* 211 MAX phase Ta2AlC: r²SCAN+DMFT at 600 K with a fixed double counting, paramagnetic E_g (DMFT, paramagnetic) 0.0 eV, correlation-induced mass enhancement calculated with DMFT 1.05, Sommerfeld constant per formula unit calculated within DMFT 3.0 mJ/(mol K²), largest DMFT instantaneous on-site magnetic moment (z component) 1.65 Bohr magnetons, largest screened local moment along one axis from paramagnetic DMFT 0.04 Bohr magnetons [experiment: band gap = 0 eV (211 MAX phase, a metal, no gap), Sommerfeld coefficient = 7.08 mJ/(mol K²) (211 MAX phase, low-temperature heat capacity)]
* tetragonal tungsten hemiboride (I4/mcm): PBEsol+DMFT at 600 K with a fixed double counting, paramagnetic E_g (DMFT, paramagnetic) 0.0 eV, correlation-induced mass enhancement calculated with DMFT 1.08, Sommerfeld constant per formula unit calculated within DMFT 4.5 mJ/(mol K²), instantaneous local moment (DFT+DMFT) 1.701 Bohr magnetons, long-time local moment from DMFT 0.05 Bohr magnetons [experiment: band gap = 0 eV (a metal, no gap), Sommerfeld coefficient = 5.19 mJ/(mol K²)]
* AlB2-type chromium diboride: PBEsol+DMFT at 600 K with a fixed double counting, paramagnetic E_g (DMFT, paramagnetic) 0.0 eV, correlation-induced mass enhancement calculated with DMFT 3.02, Sommerfeld constant per formula unit calculated within DMFT 20.9 mJ/(mol K²), largest DMFT instantaneous on-site magnetic moment (z component) 2.21 Bohr magnetons, largest screened local moment along one axis from paramagnetic DMFT 1.17 Bohr magnetons [experiment: band gap = 0 eV (a metal, no gap), Sommerfeld coefficient = 13.59 mJ/(mol K²)]